DFT results

PBEsol predicts that L12 Pt3Sn (Pm-3m) has a softest optical mode frequency at q = 0 (negative if unstable) of 90.84 1/cm, a mean linear expansion coefficient α at 300 K of 11.62 ppm/°C, a mean Gruneisen parameter ⟨γ⟩ (300 K) of 3.183, an isobaric heat capacity at 300 K of 101.28 J/(mol K) and a third-law entropy at 298.15 K of 174.12 J/(mol K).

PET-OMAD-S (machine-learned potential) gives AlB2-type ZrB2 (P6/mmm) a softest optical mode frequency at q = 0 (negative if unstable) of 441.5 1/cm, a mean linear expansion coefficient α at 300 K of 6.035 ppm/°C, a basal-plane linear expansion coefficient α_⊥ at 300 K of 4.547 ppm/°C, a linear thermal expansion coefficient parallel to the c axis at 300 K of 9.011 ppm/°C, a mean Gruneisen parameter ⟨γ⟩ (300 K) of 1.458 and an isobaric heat capacity at 300 K of 50.16 J/(mol K). In the lab, it shows a linear thermal expansion coefficient of 5.9 10⁻⁶/K (300 to 1300 K), a linear thermal expansion coefficient of 6.8 10⁻⁶/K (hexagonal, in the basal plane, 298 to 1273 K), a linear thermal expansion coefficient of 5.9 10⁻⁶/K (along c, 300 K, high-temperature X-ray powder diffraction) and a heat capacity of 48.37 J/(mol K) (AlB2 type, 298 K).

PBEsol gives defect chalcopyrite CdGa2Te4 (I-4) a softest optical mode frequency at q = 0 (negative if unstable) of 49.46 1/cm, a mean linear expansion coefficient α at 300 K of 9.352 ppm/°C, a mean Gruneisen parameter ⟨γ⟩ (300 K) of 0.668, an isobaric heat capacity at 300 K of 169.82 J/(mol K) and a third-law entropy at 298.15 K of 306.67 J/(mol K).

PBEsol predicts that tetragonal Ni2Si2Zr (No. 139) has a softest optical mode frequency at q = 0 (negative if unstable) of 171.7 1/cm, a mean linear expansion coefficient α at 300 K of 8.533 ppm/°C, a mean Gruneisen parameter ⟨γ⟩ (300 K) of 1.730, an isobaric heat capacity at 300 K of 111.60 J/(mol K) and a third-law entropy at 298.15 K of 124.30 J/(mol K).

PBEsol gives rhombohedral NaTiS2 (sodium titanium disulfide) (No. 166) a softest optical mode frequency at q = 0 (negative if unstable) of 153.7 1/cm, a mean linear expansion coefficient α at 300 K of 16.60 ppm/°C, a basal-plane linear expansion coefficient α_⊥ at 300 K of 17.48 ppm/°C, a linear thermal expansion coefficient parallel to the c axis at 300 K of 14.83 ppm/°C, a mean Gruneisen parameter ⟨γ⟩ (300 K) of 1.539 and an isobaric heat capacity at 300 K of 94.20 J/(mol K).

PBEsol predicts that half-Heusler NiSbSc (No. 216) has a softest optical mode frequency at q = 0 (negative if unstable) of 204.6 1/cm, a mean linear expansion coefficient α at 300 K of 9.726 ppm/°C, a mean Gruneisen parameter ⟨γ⟩ (300 K) of 1.596, an isobaric heat capacity at 300 K of 70.65 J/(mol K) and a third-law entropy at 298.15 K of 89.82 J/(mol K).

PBEsol predicts that cubic barium fluoride (BaF2) (No. 225) (at 4 gigapascals) has a softest optical mode frequency at q = 0 (negative if unstable) of 211.2 1/cm, a mean linear expansion coefficient α at 300 K of 12.51 ppm/°C, a mean Gruneisen parameter ⟨γ⟩ (300 K) of 1.456, an isobaric heat capacity at 300 K of 69.81 J/(mol K) and a third-law entropy at 298.15 K of 89.37 J/(mol K). Experimentally, BaF2 (CaF2 structure, Fm-3m) at ambient pressure has a Grüneisen parameter of 1.57 (thermodynamic). Experimentally, BaF2 (Fm-3m) at ambient pressure has a heat capacity of 71.1 J/(mol K) (300.7 K) and a standard entropy of 96.4 J/(mol K) (298 K).

PBEsol predicts that chalcopyrite zinc tin arsenide (ZnSnAs2) (No. 122) has a softest optical mode frequency at q = 0 (negative if unstable) of 58.50 1/cm, a mean linear expansion coefficient α at 300 K of 5.609 ppm/°C, a mean Gruneisen parameter ⟨γ⟩ (300 K) of 0.659, an isobaric heat capacity at 300 K of 94.80 J/(mol K) and a third-law entropy at 298.15 K of 147.40 J/(mol K). As measured, it has a heat capacity of 96.4 J/(mol K) and a standard entropy of 163.7 J/(mol K).

PBEsol predicts that trigonal As2O6Sr (No. 162) has a softest optical mode frequency at q = 0 (negative if unstable) of 127.4 1/cm, a mean linear expansion coefficient α at 300 K of 6.087 ppm/°C, a mean Gruneisen parameter ⟨γ⟩ (300 K) of 0.869, an isobaric heat capacity at 300 K of 161.10 J/(mol K) and a third-law entropy at 298.15 K of 155.25 J/(mol K).

PBEsol gives tetragonal SeTeZn2 (No. 115) a softest optical mode frequency at q = 0 (negative if unstable) of 56.47 1/cm, a mean linear expansion coefficient α at 300 K of 7.829 ppm/°C, a mean Gruneisen parameter ⟨γ⟩ (300 K) of 0.838, an isobaric heat capacity at 300 K of 96.08 J/(mol K) and a third-law entropy at 298.15 K of 155.44 J/(mol K).

PET-OMAD-S (machine-learned potential) predicts that MgLiBi (F-43m) has a softest optical mode frequency at q = 0 (negative if unstable) of 119.9 1/cm, a mean linear expansion coefficient α at 300 K of 37.81 ppm/°C, a mean Gruneisen parameter ⟨γ⟩ (300 K) of 2.634, an isobaric heat capacity at 300 K of 74.34 J/(mol K) and a third-law entropy at 298.15 K of 110.73 J/(mol K).

PET-OMAD-S (machine-learned potential) predicts that trigonal CaGaGeH (No. 156) has a softest optical mode frequency at q = 0 (negative if unstable) of 143.4 1/cm, a mean linear expansion coefficient α at 300 K of 24.12 ppm/°C, a basal-plane linear expansion coefficient α_⊥ at 300 K of 5.586 ppm/°C, a linear thermal expansion coefficient parallel to the c axis at 300 K of 61.19 ppm/°C, a mean Gruneisen parameter ⟨γ⟩ (300 K) of 1.873 and an isobaric heat capacity at 300 K of 81.28 J/(mol K).

PBEsol predicts that antiperovskite InNNi3 has a softest optical mode frequency at q = 0 (negative if unstable) of 120.3 1/cm, a mean linear expansion coefficient α at 300 K of 10.99 ppm/°C, a mean Gruneisen parameter ⟨γ⟩ (300 K) of 2.110, an isobaric heat capacity at 300 K of 112.75 J/(mol K) and a third-law entropy at 298.15 K of 145.35 J/(mol K).

PET-OMAD-S (machine-learned potential) predicts that MgZnTe2 (P3m1) has a softest optical mode frequency at q = 0 (negative if unstable) of 36.67 1/cm, a mean linear expansion coefficient α at 300 K of 4.220 ppm/°C, a basal-plane linear expansion coefficient α_⊥ at 300 K of 13.96 ppm/°C, a linear thermal expansion coefficient parallel to the c axis at 300 K of -15.25 ppm/°C, a mean Gruneisen parameter ⟨γ⟩ (300 K) of 0.400 and an isobaric heat capacity at 300 K of 95.12 J/(mol K).

PET-OMAD-S (machine-learned potential) gives tetragonal AlGaIn2Sb4 (No. 111) a softest optical mode frequency at q = 0 (negative if unstable) of 41.67 1/cm, a mean linear expansion coefficient α at 300 K of 0.179 ppm/°C, a mean Gruneisen parameter ⟨γ⟩ (300 K) of 0.019, an isobaric heat capacity at 300 K of 190.32 J/(mol K) and a third-law entropy at 298.15 K of 324.72 J/(mol K).

PBEsol gives tetragonal CHfNTa (No. 123) a softest optical mode frequency at q = 0 (negative if unstable) of 147.0 1/cm, a mean linear expansion coefficient α at 300 K of 5.763 ppm/°C, a basal-plane linear expansion coefficient α_⊥ at 300 K of 5.438 ppm/°C, a linear thermal expansion coefficient parallel to the c axis at 300 K of 6.413 ppm/°C, a mean Gruneisen parameter ⟨γ⟩ (300 K) of 1.905 and an isobaric heat capacity at 300 K of 77.60 J/(mol K).